First-principles data

Task: estimate the r2SCAN result for tetragonal LiBS2 (lithium metathioborate) in I-42d.
Answer: theoretical bandgap energy 2.8 eV

Q: What does HSE06 give for trigonal MgZnP in P-3m1?
A: The theoretical bandgap energy is 0.4 eV.

Task: estimate the WC result for rock salt scandium mononitride in Fm-3m.
Answer: theoretical bandgap energy 0.0 eV
In the lab, ScN (Fm-3m) shows a band gap of 1.2 eV (rock salt, ARPES).

Q: What does r2SCAN give for LaRh4B in P6/mmm (no spin)?
A: The theoretical bandgap energy is 0.0 eV.

Task: estimate the r2SCAN result for trigonal ordered Ta1.5Nb0.5C in P3m1.
Answer: theoretical bandgap energy 0.0 eV

Task: estimate the HSE06 result for monoclinic Na3BN2 in C2/m.
Answer: theoretical bandgap energy 2.8 eV

Task: estimate the PBEsol result for cubic ordered Li2Se0.75S0.25 in Pm-3m.
Answer: theoretical bandgap energy 2.8 eV

Q: What does r²SCAN+U give for tetragonal MnTaNbO6 in P42nm?
A: The theoretical bandgap energy is 1.9 eV.

Task: estimate the PBEsol result for rock salt scandium monosulfide in Fm-3m (+2.25% uniaxial strain along [110], other dimensions held).
Answer: theoretical bandgap energy 0.0 eV
In the lab, unstrained ScS (Fm-3m) shows a band gap of 0 eV (a metal, no gap).

Task: estimate the mBJ result for trigonal In2AlN3 in P-3m1.
Answer: theoretical bandgap energy 2.1 eV

Q: What does r2SCAN give for monoclinic Li8Ta8OS15 in Cm?
A: The theoretical bandgap energy is 0.8 eV.

Task: estimate the HSEsol result for the orthorhombic TiWO5(100) surface in Pmn21 (7.6 Å film).
Answer: theoretical bandgap energy 3.5 eV

Task: estimate the GW (G0W0 from PBEsol) result for wurtzite GeC in P63mc (at 3 GPa).
Answer: theoretical bandgap energy 3.2 eV

Task: estimate the r2SCAN result for rhombohedral ordered Sc0.5In0.5N in R3m (+1.6% biaxial strain in the (0001) plane, other dimensions held).
Answer: theoretical bandgap energy 1.6 eV

Task: estimate the HSE06 result for inverse perovskite strontium lithium hydride.
Answer: theoretical bandgap energy 2.8 eV

Task: estimate the HSE06 result for monoclinic Cu2SiS3.
Answer: theoretical bandgap energy 2.5 eV
When Cu2SiS3 (Cc) is measured, the band gap is 2.56 eV (powder).